Ba2AuO2Br [R-3m], neutral Au antisite on the Br site, 24-atom cell / ωB97X / computed largest energy gap near the Fermi level: 7.824 eV / computed HOMO-LUMO gap: 7.824 eV
ScSe2, neutral Se vacancy (3-fold site) in a sheet, 36-atom cell / DFT (r2SCAN) / computed largest energy gap near the Fermi level: 1.791 eV / computed HOMO-LUMO gap: 1.791 eV
tetragonal SiS2 [I-42d] / rev-vdW-DF2 / computed largest energy gap near the Fermi level: 3.227 eV / computed HOMO-LUMO gap: 3.227 eV
RhBO3 [R-3c], Pt substituting for Rh, 1 in 8 / DD-r2SCANH / computed largest energy gap near the Fermi level: 1.591 eV / computed HOMO-LUMO gap: 0.000 eV / net spin magnetization integrated over the cell: 1 μB / max. atomic spin moment ms: 0.562 μB
In5Al2P7 [P1], Ge substituting for In (site 2 of 5), 1 in 10 / DFT-PBEsol / computed largest energy gap near the Fermi level: 0.970 eV / computed HOMO-LUMO gap: 0.000 eV
Pb4Sn2SeTe5 [P3m1], Ag substituting for Pb (site 4 of 4), 1 in 12 / DFT-PBEsol / computed largest energy gap near the Fermi level: 0.399 eV / computed HOMO-LUMO gap: 0.000 eV
CaMg6ZnO8 [P4/mmm], neutral O monovacancy (next to 2 Ca, 2 Mg and 2 Zn), 32-atom cell / DD-r2SCANH (remark: doubtful) / computed largest energy gap near the Fermi level: 2.842 eV
Rb4K2Fe2O5 [Cm], In at the Fe position (site 1 of 2), 1 in 4 / LDA+U (remark: doubtful) / computed largest energy gap near the Fermi level: 0.735 eV
potassium hexafluoroiridate(IV) [P-3m1], neutral He interstitial, 27-atom cell / hybrid DFT (HSE06) / computed largest energy gap near the Fermi level: 2.481 eV / computed HOMO-LUMO gap: 1.964 eV / net spin magnetization integrated over the cell: 3 μB / max. atomic spin moment ms: 0.797 μB
cuprite red copper oxide, Na at the Cu position, 1 in 16 / MS1 / computed largest energy gap near the Fermi level: 0.784 eV / computed HOMO-LUMO gap: 0.784 eV [experiment: undoped Cu2O (Pn-3m): band gap = 2.2 eV (0 K)]
Sr3GeO [Imma], Bi at the Ge position, 1 in 8 / hybrid DFT (HSE06) / computed largest energy gap near the Fermi level: 0.572 eV / computed HOMO-LUMO gap: 0.000 eV
ordered GaSe0.625S0.375 [P3m1], Sn at the Ga position (site 2 of 8), 1 in 24 / HSE06+D3(BJ) / computed largest energy gap near the Fermi level: 0.710 eV / computed HOMO-LUMO gap: 0.344 eV / max. atomic spin moment ms: 0.155 μB
CsVN2 [Fd-3m], neutral Cs interstitial, 32-atom cell / hybrid DFT (HSE06) / computed largest energy gap near the Fermi level: 1.096 eV / computed HOMO-LUMO gap: 0.000 eV
FrAuSe [Cmcm], Hg at the Au position, 25% Hg / hybrid DFT (HSE06) (remark: doubtful) / computed largest energy gap near the Fermi level: 0.979 eV
MgCd3S3Se [Cm], neutral S vacancy (next to 4 Cd), 48-atom cell / sX-LDA / computed largest energy gap near the Fermi level: 2.174 eV / computed HOMO-LUMO gap: 2.174 eV
monoclinic Cu2SiS3 [Cc] / TM / computed largest energy gap near the Fermi level: 1.389 eV / computed HOMO-LUMO gap: 1.389 eV [experiment: band gap = 2.56 eV (powder)]
diantimony trisulfide [P-1] / HISS / computed largest energy gap near the Fermi level: 2.947 eV / computed HOMO-LUMO gap: 2.947 eV [experiment: Sb2S3 (Pnma): band gap = 1.63 eV (300 K, direct)]
Ba3As2P [P-62m] / r2SCAN+D4 / computed largest energy gap near the Fermi level: 0.635 eV / computed HOMO-LUMO gap: 0.635 eV
BeSiP2 [I-42d], Au at the Be position, 1 in 16 / hybrid DFT (HSE06) / computed largest energy gap near the Fermi level: 1.522 eV / computed HOMO-LUMO gap: 0.000 eV
HfZr2S4Se2 [P-3m1], neutral S antisite on the Se site, 36-atom cell / HSE06+D3(BJ) / computed largest energy gap near the Fermi level: 1.266 eV / computed HOMO-LUMO gap: 1.266 eV
4H-stannic sulfide, Si at the Sn position, 1 in 8 / ωB97X / computed largest energy gap near the Fermi level: 6.290 eV / computed HOMO-LUMO gap: 6.290 eV [experiment: undoped SnS2 (4-layer polytype, P63mc): band gap = 2.22 eV (optical absorption)]
KThCuS3 [Cmcm], neutral S vacancy (5-fold site), 36-atom cell / hybrid DFT (HSE06) / computed largest energy gap near the Fermi level: 1.517 eV / computed HOMO-LUMO gap: 1.517 eV [experiment: undoped KThCuS3 (Cmcm): band gap = 2.95 eV (optical measurement)]
ScCu4In3O8 [P2/m] / DFT (r2SCAN) / computed largest energy gap near the Fermi level: 0.959 eV / computed HOMO-LUMO gap: 0.959 eV
Ge4S2SeTe [R3m], neutral Ge-on-S antisite (site 1 of 2), 32-atom cell / hybrid DFT (HSE06) / computed largest energy gap near the Fermi level: 0.305 eV / computed HOMO-LUMO gap: 0.000 eV